Calculations on In2O3 [Pbcn] (at 300 K) with r2SCAN yield a κph ∥ a of 12 W m⁻¹ K⁻¹, a lattice thermal conductivity along the b axis of 12 W m⁻¹ K⁻¹ and a lattice thermal conductivity along the c axis of 12 W m⁻¹ K⁻¹. Experiment gives In2O3 (Ia-3) a thermal conductivity of 13.1 W/(m K) (300 K) and a thermal conductivity of 15 W/(m K) (single crystal, 300 K).

Calculations on the (11-20) surface of MnIn2SnO6 [R3] (ending in O over 2 O, from the bulk band edges) with r2SCAN+U yield a conduction band minimum below the vacuum level of 5.16 eV.

With r2SCAN, we obtain for the Lu2ScNi9(01-12) surface [R3m, no. 160] a surface formation energy of 2.06 J/m².

Calculations on Zn6GeO8 [Fm-3m] with SCAN+rVV10 yield a mean atomic volume of 10.1 Å³ per atom.

With r2SCAN, we obtain for a neutral Se vacancy in Ti3Se4 [C2/m] (site 4i at 0.37 0 0.03, Se-rich) an unrelaxed formation energy E_f of 4.02 eV.

Calculations on MnFeRuGe [F-43m, no. 216] with r2SCAN yield a ΔHf of -0.14 eV/atom.

Calculations on LaNi2Au3 [Imm2, no. 44] with r2SCAN yield a ratio of absorption cross-section to particle volume for a small sphere suspended in water at wavelengths of 400 to 700 nm of 17 μm²/μm³ and a ratio of absorption cross-section to particle volume for a small sphere suspended in water at wavelengths of 700 to 1350 nm of 4.3 μm²/μm³.

Calculations on InSb3O6 [P21/c, no. 14] with r2SCAN+rVV10 yield a ΔHf of -1.53 eV/atom.

Calculations on Sr2Ru3O10 (10-1) [C2/m] on a BaTiO3 (100) [P4mm] substrate with r2SCAN+rVV10 with HSE06 band edges (remark: this method failed a lab check: a barrier's change between two metals on one substrate) yield a ΦBn of 1.74 eV and a ΦBp of 1.54 eV.

Calculations on Ir3Ge2 [Cmcm, no. 63] with r2SCAN yield a formation energy of the most stable exchange antisite pair of 2.99 eV.

With SevenNet-0 (machine-learned potential), we obtain for Mn3PO7 [R3m, no. 160] a second-order elastic constant C44 of 15.22 GPa, a polycrystalline Poisson's ratio ν (Hill average) of 0.443, an aggregate compressional wave velocity VP of 5.510 km/s, a S-wave velocity of the polycrystalline material of 1.768 km/s and a θD from the mean sound velocity of 259.5 K.

Calculations on VPd2Au [Pmmm, no. 47] with r2SCAN yield a magnitude of the V spin magnetic moment with spin-orbit coupling of 1.85 μB.